Calculated properties

Formula & Symmetry & Case & Theory & Remark & Result & lab value \\
\hline
monoclinic tellurium(VI) oxide & C2/m, no. 12 & - & r2SCAN+rVV10 & - & B/G 1.98; vl 4.35 km s⁻¹; shear wave velocity 2.39 km s⁻¹; mean sound velocity vm 2.66 km s⁻¹; T_Debye 333 K; amorphous limit of the lattice thermal conductivity 0.89 W m⁻¹ K⁻¹ & - \\
tetragonal Sc4MgRu3 & P4/mmm, no. 123 & - & r2SCAN & - & ρ × λ (worst axis) 11.6 ×10⁻¹⁶ Ω m² & - \\
rhombohedral Cu3TaS3Te & R3m, no. 160 & [0001], [1-100] shear strain component = +3.38% & HSE06 & without LO-TO splitting & highest optical phonon frequency at Γ 427 cm⁻¹ & - \\
WN(0001)/MgF2(100) Schottky contact & - & - & r2SCAN+rVV10 with HSE06 band edges & this method failed a lab check: a barrier's change between two metals on one substrate & electron injection barrier 3.16 eV; hole injection barrier 6.47 eV & - \\
tetragonal W2CoPt2Ni & P4mm, no. 99 & - & WC & - & total magnetic moment per atom 0.34 μB/atom & - \\
La2Si2O7 & P1 & O vacancy, site 1a at 0.64 0.04 0.01 & r2SCAN with HSE06 band edges & further charges may be stable & number of unpaired electrons in the +2 charge state 0.00; number of unpaired electrons in the 0 charge state 0.00; number of unpaired electrons in the -1 charge state 1 & - \\
hexagonal LiBaBi & P-6m2, no. 187 & - & GW (G0W0 from PBE) & - & calculated VBM–CBM gap 0.78 eV & - \\
Mg2AgBi2 & C2/m & - & r2SCAN+rVV10 & - & formation enthalpy -0.03 eV/atom & - \\
P42/mnm Bi2MgO6(101) on R-3 ZnPtF6(01-12) & - & - & r2SCAN+rVV10 with HSE06 band edges & - & valence-band offset (Bi2MgO6 minus ZnPtF6) -0.156 eV; conduction-band offset (Bi2MgO6 minus ZnPtF6) -3.36 eV & - \\
monoclinic Sc2Ta2N & C2/m, no. 12 & - & r2SCAN & - & largest atomic magnetic moment 0.69 μ_B; energy advantage of parallel spin alignment over the best alternative arrangement -9 meV per magnetic atom & - \\
AgCd2AlS4 & I-42m & Li on Cd's site & r2SCAN with HSE06 band edges & further charges may be stable & number of unpaired electrons in the 0 charge state 1; number of unpaired electrons in the -1 charge state 0.00 & - \\
cubic Hf2Mn3Co & P4332, no. 212 & - & r2SCAN & - & G 86 GPa; E 209 GPa & - \\
YZrMo4 & F-43m & - & r2SCAN & - & formation enthalpy 0.03 eV/atom & - \\
monoclinic Mn2HfZr2S8 & C2/m, no. 12 & - & HSE06 & - & average distance between Hf and its 6 nearest neighbours 2.533 Å & - \\
tetragonal Sc5MgRu4 & P4/mmm, no. 123 & - & r2SCAN & - & wavelength at the reflectance minimum 420 nm; reflectivity at the dip wavelength 42 % & - \\
orthorhombic Ho4C2As & Cmcm, no. 63 & - & r2SCAN & - & formation enthalpy -0.88 eV/atom & - \\
Ag4B9Se9 & P-1 & - & r2SCAN & - & distance to the convex hull 0.0 meV/atom; atomisation energy per atom 4.31 eV/atom; ρ_calc 4.53 g/cm³ & - \\
germanium-arsenic-antimony-selenium glass (15 at.% Ge, 5 at.% As, 18 at.% Sb and 62 at.% Se) & - & - & HSE06 & a learned potential made the glass & calculated band gap Eg excluding band-tail states 2.138 eV & - \\
trigonal Ca7BeZn16Sb16 & P3m1, no. 156 & - & HSEsol & - & average volume per atom 24.8 Å3/atom & - \\
Cu3Ag3In2 & R-3m & +3% biaxial strain in the (10-10) plane & PET-OMat-S (machine-learned potential) & - & average volume per atom 17.2 Å3/atom & - \\
tetragonal Mo5Ru3Al2 & P4/mmm, no. 123 & - & r2SCAN & - & total magnetic moment per atom 0.00 μB/atom & - \\
monoclinic Sr3AsN & P21/m, no. 11 & - & HSE06 & - & calculated VBM–CBM gap 1.12 eV & - \\
orthorhombic Ba8InGa2 & Imm2, no. 44 & - & r2SCAN & - & average volume per atom 44.4 Å3/atom & - \\
orthorhombic InGaAlSb3 & Imm2, no. 44 & - & r2SCAN+rVV10 & - & total magnetic moment per atom 0.00 μB/atom & - \\
Nb3VRu4 & P4/mmm & - & r2SCAN & - & wavelength at the reflectance minimum 620 nm; reflectivity at the dip wavelength 57 % & - \\
BaCdSb2 & I4/mmm & - & r2SCAN+SOC & The undoped crystal's own electrons and holes change the coefficient by 10 μV/K or more up to 10²⁰ per cm³ at 300 K, up to 10²¹ at 600 K and up to 10²¹ at 900 K, and the second set's often at heavier doping and lower temperature too. Those values, of which some even have their sign reversed, hang on the overlap, and on giving electrons and holes the same relaxation time. r2SCAN can close a real gap & a-axis electrical conductivity per relaxation time σ/τ of the undoped material at 600 K 190 ×10¹⁸ per Ω m s; a-axis electrical conductivity per relaxation time σ/τ of the undoped material at 900 K 240 ×10¹⁸ per Ω m s & - \\
cubic TaRuSb & F-43m, no. 216 & (111) surface plane, Ta-terminated, with Ru beneath, from the bulk band edges & HSE06 & - & surface ionisation energy 4.37 eV & - \\
BaAuSF & Cmme & self-trapped electron & r2SCAN & - & self-trapping energy 0.08 eV; depth of the level below the bottom of the conduction band 1.05 eV; strain energy of the distorted lattice 0.97 eV & - \\
La2RhIr3Ga4 & P-4m2 & - & r2SCAN & - & lanthanum electric field gradient (Vzz) -1.64 ×10²¹ V/m²; size of the La NMR quadrupolar coupling CQ 8.19 MHz; frequency of the uppermost La NQR line 1.75 MHz; rhodium electric field gradient (Vzz) 11.4 ×10²¹ V/m²; asymmetry parameter of the electric field gradient at Rh 0.00 & - \\
tetragonal CsNa2CuO2 & I4/mmm, no. 139 & - & PBEsol & without LO-TO splitting & highest optical phonon frequency at Γ 609 cm⁻¹ & - \\
monoclinic UCo3 & C2/m, no. 12 & rhodium-on-cobalt substitution (site 1 of 3), 1 of 27 replaced & rVV10 & doubtful: it includes the strain energy of another functional's geometry & energy of substitution -0.07 eV & - \\
trigonal magnesium monoxide & P3m1, no. 156 & [1-100], [11-20] shear strain component = +3.6% & PBEsol & - & low-frequency dielectric constant 6.1 & unstrained MgO (Fm-3m): static permittivity 9.95 \\